Simulation summary

Calculations on F1 La1 Se1 [R-3m] with AM05 yield a directionally averaged hole effective mass (harmonic mean) of 0.702 mₑ.
Calculations on TaNb6Bi [Pm-3] with r²SCAN yield a G of 81.8 GPa, a modulus of elasticity in tension of 212 GPa, a Poisson's coefficient ν of 0.30, a mass per unit volume of 10.4 g/cm^3, a bulk modulus (K) of 173 GPa and a universal anisotropy index A^U of 0.04.
With HSE, we obtain for zinc blende GaN [F-43m] an ω_max(Γ) in HSE06 without LO-TO splitting of 550 cm-1, a maximum IR mode intensity calculated with HSE06 of 1808 km/mol per formula unit, a ΣI_IR/V (all modes, HSE06) of 79.47 km/mol per Å³, a relative contribution of the most intense peak to the total infrared intensity at the HSE06 level of 100 % and a HSE06 frequency of the most intense IR mode of 550 cm-1. In experiments on GaN (F-43m), the highest zone-centre phonon is 552 cm⁻¹.
With r²SCAN, we obtain for Pd7 Sb2 Zn1 [I4/mmm] a real part of the dielectric function at 633 nm of -7.7 and an ε_2 at 633 nm of 19.
Calculations on a disordered solid solution of BaSi0.875Ge0.125O3 [P212121] with HSE yield a calculated bandgap of 6.16 eV.
Calculations on B6 Co21 Sn2 [Fm-3m] (j: 1.25, double counting: fixed, bands: r2scan, kelvin: 600) with r2SCAN+DMFT at 600 K with J = 1.25 eV and a fixed double counting yield a spectral weight on magnetic ions normalised to the total at the poorer edge of the DMFT energy gap, assigned 0 if there is no gap or a broad band sets it of 0.00 %.
With r²SCAN, we obtain for TaVGe [P4/nmm] a σ_abs/V for a small spherical nanoparticle in water at λ = 400–700 nm of 12 μm²/μm³ and a σ_abs/V for a small spherical nanoparticle in water at λ = 700–1350 nm of 5.0 μm²/μm³.
With r²SCAN, we obtain for a neutral vacancy on the Sn sublattice (V_Sn) in Nb1 Sn4 Ta1 [I4/mcm] (supercell of 24 atoms) (remark: doubtful: the result may have an error that comes from the set-up or the analysis) an average outward displacement of the defect's nearest neighbors of -0.009 Å.
Calculations on BaHfAs2O8 [C2/m] with r²SCAN (remark: doubtful) yield a directionally averaged hole effective mass (harmonic mean) of 3.644 mₑ.
Calculations on Al1 In1 N4 Sc2 [P2/m] with r²SCAN yield a cell parameter a of 5.383 Å, a length of lattice vector b of 3.169 Å, a c lattice constant of 5.487 Å, a mass per unit volume of 5.418 g/cm^3, a mean nearest-neighbor separation of 2.185 Å and an angle β between the conventional lattice vectors a and c of 109.5 °.
Calculations on Co4 Sc5 Sn1 [P4/mmm] with PBEsol+DMFT yield a largest long-lived d-shell local moment in the paramagnetic state of 0.228 Bohr magnetons, a largest instantaneous d-shell moment m_inst of 1.423 Bohr magnetons and a mass enhancement m*/m of 1.322.
Calculations on anti-Th3P4-type Yb4As3 with r²SCAN yield a σ_abs/V for a small spherical nanoparticle in water at λ = 400–700 nm of 8.4 μm²/μm³ and a σ_abs/V for a small spherical nanoparticle in water at λ = 700–1350 nm of 3.9 μm²/μm³.
Calculations on Cr1 Ru1 Sb6 [C2/m] with r2SCAN+rVV10 yield a DOS(E_F) of 0.53 per eV per atom.
Calculations on Ag1 Ni2 Y3 [P4/mmm] with r²SCAN yield a hyperbolic spectral bandwidth Δ(ħω) of 0.00 eV and an absorptive part ε_2 of the interband dielectric function averaged from 800 to 2500 nm of 19.
Calculations on Mo1 Nb4 S2 Se2 [C2/m] with r²SCAN yield a mass per unit volume of 7.21 g/cm^3, an energy relative to competing phases of 117 meV atom⁻¹, a cohesive energy E_c of 5.53 eV/atom and a density of states at the Fermi level of 0.44 per eV per atom.
With HSE06+SOC, we obtain for Ge3 Se1 Te2 [Pmmn] a σ_cc/τ at zero doping and T = 300 K of 0.00018 ×10¹⁸ per Ω m s, a σ_cc/τ at zero doping and T = 600 K of 0.056 ×10¹⁸ per Ω m s and a σ_cc/τ at zero doping and T = 900 K of 0.63 ×10¹⁸ per Ω m s.